Calculated properties

When Al₂NP in Pmn2₁ is calculated with sX-LDA, the theoretical lowest direct bandgap is 0.532 eV.
When Ti₃PtS₈ in R3̄m is calculated with vdW-DF-C09 (remark: doubtful: the gap is so narrow that the bands may be crossed or inverted), the theoretical lowest direct bandgap is 0.063 eV.
When ordered Cd₀.₂Hg₀.₈Te in I4̄ is calculated with HSE, the theoretical lowest direct bandgap is 0.221 eV. In experiments on Cd0.2Hg0.8Te (alloy, F-43m), the band gap is 0.16 eV (298 K, optical absorption).
When monoclinic YNbO₄ (-2.25% biaxial strain in the (010) plane, other dimensions held) is calculated with HSE, the theoretical lowest direct bandgap is 5.473 eV, the ΔE vs. the undeformed cell is 17.83 meV per atom and the average in-plane stress (σ_xx + σ_yy)/2 (tensile > 0) is -10.52 GPa. Experiment gives unstrained YNbO4 (C2/c) a band gap of 4.1 eV.
When half-Heusler TiCoSb in F4̄3m (+2.4% biaxial strain in the (001) plane, other dimensions held) is calculated with GW (G₀W₀@PBE), the theoretical lowest direct bandgap is 1.923 eV.
When YP₅ in P2₁/m (+1% uniaxial strain along [100]) is calculated with AM05 (remark: doubtful: the gap is so narrow that the bands may be crossed or inverted), the theoretical lowest direct bandgap is 0.741 eV.
When La2InGaO6 in R-3 is calculated with HSE, the theoretical lowest direct bandgap is 5.053 eV.
We ran GGA-PBEsol on zinc-blende CdSe in F4̄3m (-3% biaxial strain in the (111) plane) and found that its theoretical lowest direct bandgap is 0.409 eV. When unstrained CdSe (zincblende, F-43m) is measured, the band gap is 1.7 eV (300 K).
We ran AM05 on KNbO₃ in Pm3̄m (+3% uniaxial strain along [001]) and found that its theoretical lowest direct bandgap is 1.899 eV.
We ran HSE on ordered LiCl₀.₇₅Br₀.₂₅ in Pm3̄m (-1.2% biaxial strain in the (001) plane) and found that its theoretical lowest direct bandgap is 7.335 eV, its ΔE vs. the undeformed cell is 0.940 meV per atom and its average in-plane stress (σ_xx + σ_yy)/2 (tensile > 0) is -0.730 GPa.
We ran GLLB-SC on GeSi₂ in P3m1 (-1.2% uniaxial strain along [0001]) and found that its theoretical lowest direct bandgap is 1.596 eV.
We ran DSH on RbCaH₂F in P4/mmm (+1.6% uniaxial strain along [100], other dimensions held) and found that its theoretical lowest direct bandgap is 6.179 eV.
We ran RS-DDH on pyrochlore-type La₂Zr₂O₇ (+1.2% biaxial strain in the (111) plane) and found that its theoretical lowest direct bandgap is 6.175 eV.
When Cs₂Al₂P₂S in C2/m is calculated with DFT-LDA, the theoretical lowest direct bandgap is 1.961 eV.
We ran TASK on the Cs₂AgAuTe₂(112̄0) surface in P6̄m2 (4.7 Å film) and found that its theoretical lowest direct bandgap is 3.149 eV.
When Zn₅CdS₂Se₄ in P1 is calculated with HSE, the theoretical lowest direct bandgap is 2.463 eV.
We ran DSH on ordered Mg₀.₅Hg₀.₅S in C2/c and found that its theoretical lowest direct bandgap is 3.276 eV.
We ran HSE06+D3 on BClBrI in P2₁/m (at 1 GPa) and found that its theoretical lowest direct bandgap is 4.479 eV.
We ran HSE on Ag₄SiGeS₆ in Cm (at 6 GPa) and found that its theoretical lowest direct bandgap is 2.346 eV.
When Hg2MgSeTe2 in Cm is calculated with HSE, the theoretical lowest direct bandgap is 0.823 eV.
We ran HSE12s on Ge₃Bi₂Se₂Te₄ in R3m (remark: doubtful: the gap is so narrow that the bands may be crossed or inverted) and found that its theoretical lowest direct bandgap is 0.549 eV.
When CuBiZrS4 in Imma (at 1 GPa) is calculated with GGA-PBEsol (remark: doubtful: the gap is so narrow that the bands may be crossed or inverted), the theoretical lowest direct bandgap is 0.240 eV.
When KNaCa₂I₂Br₄ in Amm2 is calculated with HSE, the theoretical lowest direct bandgap is 4.530 eV.
When wurtzite BeO in P63mc (+1.5% biaxial strain in the (11-20) plane) is calculated with HSE, the theoretical lowest direct bandgap is 9.209 eV. Experiment gives unstrained BeO (P63mc) a band gap of 10.6 eV.
We ran PBEsol+D3 on CdMg₇S₆Se₂ in P3m1 (+3% biaxial strain in the (0001) plane) and found that its theoretical lowest direct bandgap is 2.165 eV.
We ran r2SCAN+D3(BJ) on Rb₂SiH₆ in Fm3̄m (on the lattice of Cs2SiH6) and found that its theoretical lowest direct bandgap is 2.622 eV.
We ran HSE on wurtzite ZnTe in P6₃mc (+0.75% biaxial strain in the (10-10) plane) and found that its theoretical lowest direct bandgap is 2.161 eV. Measurements on ZnTe (P63mc) find a band gap of 2.3 eV (nanostructure, micro-photoluminescence of single nanowires at room temperature).
We ran GGA-PBEsol on Ag₂Ga₂SSe₃ in C2 (-0.8% biaxial strain in the (001) plane) and found that its theoretical lowest direct bandgap is 0.462 eV.
When Ag₂Bi₂ZrO₄Se₂ in I4/mmm (+1.5% biaxial strain in the (001) plane, other dimensions held) is calculated with HSE, the theoretical lowest direct bandgap is 1.677 eV and the median of the energy distribution of optical transitions is 4.909 eV.
We ran GGA-PBEsol on ordered MgS₀.₁₂₅Se₀.₈₇₅ in P3m1 and found that its theoretical lowest direct bandgap is 2.592 eV.
When RbLi₂Sb in Fm3̄m is calculated with r²SCAN, the theoretical lowest direct bandgap is 1.935 eV.
When Zn₃CdGa₂N₂O₄ in P1 (-1.5% uniaxial strain along [100]) is calculated with vdW-DF2, the theoretical lowest direct bandgap is 0.993 eV.